Q: What does r2SCAN meta-GGA give for Ba₂O₉SrTi₃ (P4/mmm) (-4.5% uniaxial deformation along [100], cell otherwise fixed)?
A: The electron effective mass m* is 0.62 mₑ.

Q: What does DFT (PBE) give for ZrSiO4 (I41/amd) (remark: doubtful)?
A: The electron effective mass m* is 2.76 mₑ.

Task: estimate the mBJ result for Cd₂Se₃Zn (I4̄m2).
Answer: electron effective mass m* 0.18 mₑ

Q: What does DFT-LDA give for antifluorite dilithium oxide (ε_biax = +1% in the (001) plane) (remark: doubtful)?
A: The electron effective mass m* is 0.50 mₑ.

Task: estimate the r2SCAN+D4 result for Cl₃IrTe₆ (R3̄c).
Answer: electron effective mass m* 0.70 mₑ

Q: What does r2SCAN+rVV10, without spin-orbit coupling give for LiBeSb (P63mc)?
A: The electron effective mass m* is 0.36 mₑ.

As measured, ZnS (F-43m) at ambient pressure has an electron mass of 0.2 m_e (infrared cyclotron resonance in pulsed fields).
Task: estimate the AM05 result for zinc-blende ZnS (F-43m) (at 6 GPa).
Answer: electron effective mass m* 0.19 mₑ

Task: estimate the DFT (PBEsol) result for sodium indate (R3̄m) (+1% [0001] uniaxial strain).
Answer: electron effective mass m* 0.27 mₑ

Task: estimate the PW91+SOC result for BInN₂ (P4̄m2).
Answer: electron effective mass m* 0.17 mₑ

Experiment gives In0.5Ga0.5P (alloy, F-43m) an electron mass of 0.092 m_e (film, optically detected cyclotron resonance).
Q: What does DFT (PBEsol) give for ordered In₀.₅Ga₀.₅P (P3m1)?
A: The electron effective mass m* is 0.09 mₑ.

Q: What does r2SCAN+rVV10 give for RbCrSnSe4 (Pm)?
A: The electron effective mass m* is 0.58 mₑ.

Task: estimate the DFT (PBE) result for ordered W₀.₂₅Mo₀.₇₅S₂ (P6̄m2) (ε_biax = -1% in the (0001) plane).
Answer: electron effective mass m* 0.54 mₑ